[r2SCAN+rVV10] AgHgTeBr (space group Pbam): volume = 30.4 Å3/atom
[GW (G0W0@PBE)] marcasite FeS2 (space group Pnnm, no. 58): theoretical band-gap energy = 0.52 eV
[LAK] KZnP (space group P-6m2, no. 187): volume = 24.7 Å3/atom; vs observed: KZnP (P63/mmc): volume = 24.48 Å³/atom (diffraction)
[r2SCAN] TiOF (space group P4/mmm, no. 123): ρ = 4.29 g/cc, energy of cohesion = 6.18 eV per atom, electronic DOS g(EF) = 0.382 per eV per atom; vs observed: TiOF (rutile, P42/mnm): density = 4.22 g/cm³ (X-ray density, X-ray cell)
[PBE] half-Heusler NiMnSb (space group F-43m), (110) surface, 6.3 Å film: net magnetization = 1.34 μB per atom
[r2SCAN+rVV10] SnGeS2 (space group Pmn21): ρ = 4.67 g/cc, energy above the convex hull of competing phases = 24 meV atom⁻¹, energy of cohesion = 3.81 eV per atom
[r2SCAN] RhVO4 (space group Cmcm, no. 63): ρ = 5.86 g/cc, energy of cohesion = 5.40 eV per atom, electronic DOS g(EF) = 0.229 per eV per atom
[r2SCAN, of the electrons alone, at long wavelengths] RbKWO4 (space group Cm, no. 8): refractive index = 1.593, refractive index anisotropy (Δn) = 0.007
[PBE] HfZrN(010) slab (space group Cmmm, no. 65), 3.8 Å thick layer: E_surf = 2.03 J/m²
[SevenNet-0 (machine-learned potential)] RbO3I (space group R3m, no. 160): bulk modulus B = 20 GPa
[r2SCAN] MgOsF6 (space group R-3, no. 148): heat of formation = -2.60 eV per atom
[PET-OMat-S (machine-learned potential)] Pt (space group Fm-3m), -2.4% uniaxial strain along [110]: volume = 15.5 Å3/atom; vs observed: unstrained Pt (Fm-3m): volume = 15.08 Å³/atom (diffraction)
[PBEsol] TaTiC (space group P3m1) (remark: doubtful: the cell is unstable against strain in DFT): elastic tensor component C11 = 424.5 GPa, elastic tensor component C12 = 103.8 GPa, elastic tensor component C13 = 91.94 GPa, elastic tensor component C33 = 390.9 GPa, elastic tensor component C44 = -64.51 GPa
[r2SCAN+rVV10] TmAgTe2 (space group P-421m): ρ = 7.76 g/cc, energy above the convex hull of competing phases = 2 meV atom⁻¹; vs observed: density = 7.78 g/cm³ (tetragonal, AgGdTe2 type, X-ray)
[r2SCAN] Mn5Co3As4 (space group Pm, no. 6): volume = 14.0 Å3/atom
[PBEsol] zinc-blende ZnS: polycrystalline longitudinal sound velocity = 5.460 km/s, polycrystalline transverse sound velocity = 2.862 km/s, elastic-constant Debye temperature TD = 356.1 K; vs observed: longitudinal speed of sound = 5.31 km/s (sphalerite, mean value for mineral), transverse speed of sound = 2.56 km/s (sphalerite), Debye temperature = 315 K (zincblende)